Simulation summary

Within HSE, PtCo8 (I4/mmm) is found to have a magnetic moment per atom of 1.77 μB per atom.
SrFeOsO₆ (P312) was studied in r2SCAN+U, where its magnetic moment per atom equals 0.44 μB per atom.
Within r2SCAN+D4, hexagonal GeSb₄Te₇ is found to have a magnetic moment per atom of 0.00 μB per atom.
Within r²SCAN, Cu2MgSnSe4 (Pmn21) is found to have a magnetic moment per atom of 0.00 μB per atom.
Within r2SCAN+U, ordered Mg₀.₅Cd₀.₅Fe₂O₄ (F4̄3m) is found to have a magnetic moment per atom of 0.00 μB per atom.
Within DFT-LDA, TaTiCoIn (P4mm) (in the HfTiCoIn lattice) is found to have a magnetic moment per atom of 0.16 μB per atom.
Within MGGAC, Ru₃Cu₂Ag (P3m1) (in the Ru₃Ir₂Ag lattice) is found to have a magnetic moment per atom of 0.36 μB per atom.
Within r2SCAN+rVV10, MnAl₂Po₄ (I4̄2m) is found to have a magnetic moment per atom of 0.00 μB per atom.
Zr2TiN4 (P21/m) was studied in r²SCAN, where its magnetic moment per atom equals 0.00 μB per atom.
Within r²SCAN, Na₂LiCrH₆ (Fm3̄m) is found to have a magnetic moment per atom of 0.00 μB per atom.
Nb₂Cu₃Al (P6₃/mmc) was studied in DFT-LDA, where its magnetic moment per atom equals 0.00 μB per atom.
Mn₂CrO₅ (P1̄) was studied in HSE, where its magnetic moment per atom equals 0.50 μB per atom.
Within rev-vdW-DF2, Ta₃Mn₈Hg (P3m1) is found to have a magnetic moment per atom of 0.06 μB per atom.
LaMn₂Si₂N (Cmmm) was studied in r2SCAN-L, where its magnetic moment per atom equals 0.00 μB per atom.
Within r2SCAN+U, GaV₂O₆ (Cm) is found to have a magnetic moment per atom of 0.00 μB per atom.
Within HSE, the (11-20) surface of Fe3Co2Ni (P3m1) (3.7 Å film) (remark: not the ground state) is found to have a magnetic moment per atom of 2.31 μB per atom.
Within r2SCAN+rVV10, Rb2LaPaTe4 (P2/m) is found to have a magnetic moment per atom of 0.00 μB per atom.
Ni₃VSe₄ (P4̄3m) was studied in r²SCAN, where its magnetic moment per atom equals 0.36 μB per atom.
Within r2SCAN+U+rVV10, CsCu2NiCl8 (P-3) is found to have a magnetic moment per atom of 0.08 μB per atom.
CoPd (R3̄m) (at 9 GPa) was studied in r²SCAN, where its magnetic moment per atom equals 1.12 μB per atom. Measurements on CoPd (Fm-3m) at ambient pressure find a saturation moment per atom of 1.16 μB (extrapolated to 0 K and infinite field, magnetic induction).
CaTh2Ni2 (P-6m2) was studied in r²SCAN, where its magnetic moment per atom equals 0.10 μB per atom.
La₂NiO₃F₂ (C2/c) was studied in r2SCAN+U, where its magnetic moment per atom equals 0.00 μB per atom.
CoRh₂Pd (R3m) was studied in r²SCAN, where its magnetic moment per atom equals 0.00 μB per atom.
Within r²SCAN, La2Fe5C4 (Fmmm) is found to have a magnetic moment per atom of 0.27 μB per atom.
Within rVV10, 312 MAX phase Ti₃GeC₂ is found to have a magnetic moment per atom of 0.00 μB per atom.
Within r²SCAN, SrTiRuO₆ (P2) is found to have a magnetic moment per atom of 0.22 μB per atom.
Within r²SCAN, CoBiO₃ (Pm3̄m) is found to have a magnetic moment per atom of 0.00 μB per atom.
SrAl₃Ge₂ (R3̄m) was studied in r²SCAN, where its magnetic moment per atom equals 0.00 μB per atom.
Within r²SCAN, Ba2CaRuSb3 (P-1) is found to have a magnetic moment per atom of 0.00 μB per atom.
Within r²SCAN, Cu₂AsPS₂ (P3₁) is found to have a magnetic moment per atom of 0.00 μB per atom.
Within GGA-PBEsol, MnB (Cmcm) is found to have a magnetic moment per atom of 0.82 μB per atom. When it is measured, the saturation moment per atom is 0.77 μB (10 K, vibrating-sample magnetometry).
ordered Hf₀.₁₂₅Zr₀.₈₇₅ (Immm) was studied in r²SCAN, where its magnetic moment per atom equals 0.00 μB per atom.